DFT results

B2 PdCu (Pm3̄m, No. 221) by RPA@r2SCAN → formation energy per atom -0.2 eV atom⁻¹ [measured: formation enthalpy = -25.3 kJ/mol]